Calculated properties

Compound & Space group & System & observed & Method & Remark & Result \\
\hline
Co₃Cu₂Ga₈ & Cmmm & - & - & r2SCAN & - & states at the Fermi level per eV per atom of its element (Co 3d) 0.67; states at the Fermi level per eV per atom of its element (Cu 3d) 0.093; states at the Fermi level per eV per atom of its element (Ga 4s) 0.058; states at the Fermi level per eV per atom of its element (Ga 4p) 0.20 \\
SrAg2Se2 & P-3m1 & - & - & r2SCAN+D4 & - & lowest optical phonon at the zone centre (negative if imaginary) 52.28 cm⁻¹ \\
InAlS₃ & Cmc2₁ & - & - & r2SCAN+rVV10 & - & energy above hull 77 meV/atom; cohesive energy 4.06 eV/atom; density 3.78 g/cm³ \\
Y2PtAgAl4 & Amm2 & - & - & r2SCAN & - & plasma frequency 3.29 eV; rms Fermi velocity 5.43 ×10⁵ m/s; resistivity times mean free path 27.3 ×10⁻¹⁶ Ω m²; lowest plasma frequency 2.25 eV; highest plasma frequency 3.92 eV; resistivity times mean free path along best axis 19.4 ×10⁻¹⁶ Ω m² \\
InGaAl4Sb6 & P1 & Ge substituting for Al (site 3 of 4), 1 in 8 & - & HSE06 & - & theoretical gap between filled and empty levels 0.000 eV \\
Ga2PAs & P-3m1 & on the lattice of Al2PAs & unstrained Ga2PAs (alloy, F-43m): band gap 2.0 eV (300 K) & r2SCAN & - & theoretical band gap 0.00 eV \\
C & Fd-3m & (111) surface, ending in C over C & - & r2SCAN & - & tensile surface stress averaged over directions 0.7 N/m \\
La2Ir3AuSi4 & P-4m2 & - & - & r2SCAN & - & reflectance (450 nm) 35 %; reflectance (550 nm) 45 %; reflectance (633 nm) 50 %; reflectance (650 nm) 52 % \\
NaVBr₄ & P-1 & - & - & HSE06 & - & theoretical least direct gap 2.57 eV \\
non-crystalline Al–Hf–Si–La–O–N (27.4 at.% Al, 5.1 at.% Hf, 3.5 at.% Si, 3.1 at.% La, 56.6 at.% O and 4.3 at.% N) & - & - & - & r2SCAN+rVV10 & a learned potential made the glass & Cahill-Pohl minimum thermal conductivity at 300 K 1.2 W/(m K); Cahill-Pohl minimum thermal conductivity at high temperature 1.4 W/(m K); longitudinal speed of sound 6.32 km/s; transverse speed of sound 3.51 km/s \\
Sr₂SnGe₂ & P4/mbm & - & - & r2SCAN & - & volume 27.8 Å³ per atom \\
AgMn(PO₄)₂ & C2/m & - & - & r2SCAN+U & - & mean Bader basin volume (Ag) 15.7 Å³; mean Bader basin volume (Mn) 6.5 Å³; mean Bader basin volume (P) 2.9 Å³; mean Bader basin volume (O) 13.8 Å³ \\
Ba₄SrMo₃O₁₂ & Immm & - & - & r2SCAN+U & - & electrons per atom (filled shells, Ba 5p) 5.9; band centre from the valence band top (filled shells, Ba 5p) -12.77 eV; electrons per atom (filled shells, Mo 4d) 3.6; band centre from the valence band top (filled shells, Mo 4d) -4.91 eV; electrons per atom (filled shells, O 2p) 5.0; band centre from the valence band top (filled shells, O 2p) -3.87 eV \\
SrGaAs & Pnma & hole-type charge carriers & - & r2SCAN with spin–orbit coupling & The undoped crystal's own electrons and holes change the coefficient by 10 μV/K or more up to 10²⁰ per cm³ at 300 K, up to 10²⁰ at 600 K and up to 10²⁰ at 900 K, and the second set's often at heavier doping and lower temperature too. Those values hang on the overlap, and on giving electrons and holes the same relaxation time. r2SCAN can close a real gap. HSE06 gives these bands no gap & Seebeck coefficient at 600 K (doping 1e+18 per cm³) 22 μV/K; Seebeck coefficient at 600 K (doping 1e+19 per cm³) 26 μV/K; Seebeck coefficient at 600 K (doping 1e+20 per cm³) 58 μV/K; Seebeck coefficient at 600 K (doping 1e+21 per cm³) 30 μV/K \\
Zn₃GaN₃ & Cm & - & - & r2SCAN & - & energy of formation -0.09 eV per atom \\
(103) Sr₂Fe₂OSe₂F₂ surface & I4/mmm & terminated by FeO over Se, from the bulk band edges & - & HSE06 & - & surface electron affinity 2.49 eV \\
Y₃Ir₂AuIn₃ & P-62m & - & - & PBEsol with spin–orbit coupling & - & electron phonon coupling lambda 0.52; three lowest branches share of lambda 23 %; superconducting temperature 1.0 K; superconducting temperature anisotropic 1.1 K; superconducting temperature by McMillan's formula 1.1 K; superconducting temperature by Allen and Dynes formula 1.2 K \\
CsTbGeS₄ & P2₁ & - & - & HSE06 & 4f levels left out & theoretical least direct gap 3.61 eV \\
Y2AsN & R-3m & - & - & r2SCAN & - & bulk modulus 113 GPa \\
CoZn & P4/nmm & - & - & r2SCAN & - & largest atomic moment 1.88 μB; magnetisation 0.84 T; size of the spin polarisation at Fermi level 56 %; lead of parallel spins over the best other order 19 meV per magnetic atom \\
Ba₁₃Bi₁₁O₃₆ & P-1 & - & - & r2SCAN & - & volume 16.7 Å³ per atom \\
Ti3S2Te4 & P3m1 & - & - & BEEF-vdW & - & volume 26.4 Å³ per atom \\
Zn₄SeS₂Te & I-4 & (100)-plane biaxial strain: +2% & - & PET-MAD-S 1.6 (machine-learned potential) & - & volume 22.8 Å³ per atom \\
MgTiNi₄ & F-43m & - & - & r2SCAN & - & elastic constant (C11) 254 GPa; elastic constant (C12) 132 GPa; elastic constant (C44) 101 GPa \\